Calculated properties

We ran r2SCAN on Fe2BaS4 in I422 and found that its largest atomic moment is 3.30 μB and its magnetisation is 0.00 T.

When Ac2Pm3S4 in P-3m1 is calculated with r²SCAN+rVV10 (remark: 4f moments left out), the largest atomic moment is 0.09 μB, the magnetisation is 0.00 T and the size of the spin polarisation at Fermi level is 0.0 %.

We ran r2SCAN on Fe10Co2P5 in C2/m and found that its largest atomic moment is 2.49 μB, its magnetisation is 0.00 T, its size of the spin polarisation at Fermi level is 0.0 % and its lead of parallel spins over the best other order is -7 meV per magnetic atom.

When BaMnSi in P4/nmm is calculated with r²SCAN+rVV10, the largest atomic moment is 3.92 μB, the magnetisation is 0.00 T, the size of the spin polarisation at Fermi level is 0.0 % and the lead of parallel spins over the best other order is -232 meV per magnetic atom.

When TiNa3Cl6 in P2_1/c is calculated with r²SCAN+U (remark: the magnetic order is undecided), the largest atomic moment is 0.84 μB, the magnetisation is 0.05 T and the lead of parallel spins over the best other order is 0.0 meV per magnetic atom.

When Mn5SiB2 in I4/mcm is calculated with r2SCAN, the largest atomic moment is 2.39 μB, the magnetisation is 1.39 T, the size of the spin polarisation at Fermi level is 45 % and the lead of parallel spins over the best other order is 56.5 meV per magnetic atom. Experimentally, Mn5SiB2 (I4/mcm) has a saturation moment per atom of 0.7662 μB (polycrystal, 5 K, SQUID magnetometry).

We ran r2SCAN on tetragonal GaNiMn2 and found that its largest atomic moment is 3.64 μB, its magnetisation is 0.14 T, its size of the spin polarisation at Fermi level is 8 % and its lead of parallel spins over the best other order is -184 meV per magnetic atom.

When KCu3RuSe4 in P2 is calculated with r2SCAN, the largest atomic moment is 1.90 μB, the magnetisation is 0.00 T, the size of the spin polarisation at Fermi level is 0.0 % and the lead of parallel spins over the best other order is -24 meV per magnetic atom.

We ran r2SCAN on Mg2LaCa in P4/mmm (remark: the magnetic order is undecided) and found that its largest atomic moment is 0.16 μB, its magnetisation is 0.04 T, its size of the spin polarisation at Fermi level is 1 % and its lead of parallel spins over the best other order is 0.0 meV per magnetic atom.

We ran r2SCAN on RhMnAs in P4/nmm and found that its largest atomic moment is 2.93 μB, its magnetisation is 0.00 T, its size of the spin polarisation at Fermi level is 0.0 % and its lead of parallel spins over the best other order is -36 meV per magnetic atom. Experiment gives RhMnAs (hexagonal Fe2P-type, P-62m) an ordered moment of 3.55 μB (for Mn, 6 K, neutron diffraction).

When Ca3SnN in Pm-3m is calculated with r²SCAN+rVV10, the largest atomic moment is 0.20 μB, the magnetisation is 0.04 T, the size of the spin polarisation at Fermi level is 34 % and the lead of parallel spins over the best other order is 6.8 meV per magnetic atom.

We ran r2SCAN on Fe2Ti2Sc2P3 in Amm2 and found that its largest atomic moment is 2.25 μB, its magnetisation is 0.00 T, its size of the spin polarisation at Fermi level is 0.0 % and its lead of parallel spins over the best other order is -13 meV per magnetic atom.

We ran r2SCAN on CuPd4O5 in Pm and found that its largest atomic moment is 0.54 μB, its magnetisation is 0.00 T and its size of the spin polarisation at Fermi level is 0.0 %.

When VFe2LiS4 in P-42m is calculated with r²SCAN+rVV10, the largest atomic moment is 2.87 μB, the magnetisation is 0.00 T and the lead of parallel spins over the best other order is -69 meV per magnetic atom.

When CsCoO2 in Cc is calculated with r2SCAN, the largest atomic moment is 2.56 μB, the magnetisation is 0.00 T and the lead of parallel spins over the best other order is -220 meV per magnetic atom. Experiment gives CsCoO2 (Cmce) an ordered moment of 2.628 μB (for Co, 300 K, neutron powder diffraction).

When Cr2MnSe4 in C2/m is calculated with r2SCAN, the largest atomic moment is 4.34 μB, the magnetisation is 0.87 T and the lead of parallel spins over the best other order is 24 meV per magnetic atom.

We ran r2SCAN on Re4Cu3O12 in Im-3 and found that its largest atomic moment is 0.63 μB, its magnetisation is 0.00 T and its size of the spin polarisation at Fermi level is 0.0 %.

When SrMnSi2O6 in I4/m is calculated with r²SCAN+U, the largest atomic moment is 4.08 μB, the magnetisation is 0.00 T and the lead of parallel spins over the best other order is -40 meV per magnetic atom.

We ran r2SCAN on Mn2SnSb in Pmmn and found that its largest atomic moment is 3.72 μB, its magnetisation is 0.96 T, its size of the spin polarisation at Fermi level is 19 % and its lead of parallel spins over the best other order is 93.2 meV per magnetic atom.

When NiMnO3 in P6322 is calculated with r2SCAN, the largest atomic moment is 2.51 μB, the magnetisation is 0.24 T and the lead of parallel spins over the best other order is -118 meV per magnetic atom. Measurements on NiMnO3 (R-3) find an ordered moment of 2.2 μB (for Mn, neutron diffraction). Measurements on NiMnO3 (ilmenite, R-3) find a saturation magnetisation of 0.126 T (298 K).

We ran r2SCAN on Fe4KCsO7 in F-43m and found that its largest atomic moment is 3.49 μB, its magnetisation is 0.00 T and its lead of parallel spins over the best other order is -310 meV per magnetic atom.

We ran PBE on Fe2NaF6 in C2/m and found that its largest atomic moment is 3.65 μB, its magnetisation is 0.00 T and its lead of parallel spins over the best other order is -12 meV per magnetic atom.

We ran r²SCAN+rVV10 on Heusler AlNbCo2 in Fm-3m and found that its largest atomic moment is 1.19 μB, its magnetisation is 0.45 T, its size of the spin polarisation at Fermi level is 100 % and its lead of parallel spins over the best other order is 127 meV per magnetic atom. Experiment gives AlNbCo2 (Fm-3m) an ordered moment of 0.67 μB (for Co) and a saturation moment per atom of 0.338 μB (at 4.2 or 5 K).

We ran r2SCAN on TiNiAl in P4122 and found that its largest atomic moment is 0.75 μB, its magnetisation is 0.30 T, its size of the spin polarisation at Fermi level is 33 % and its lead of parallel spins over the best other order is 13 meV per magnetic atom.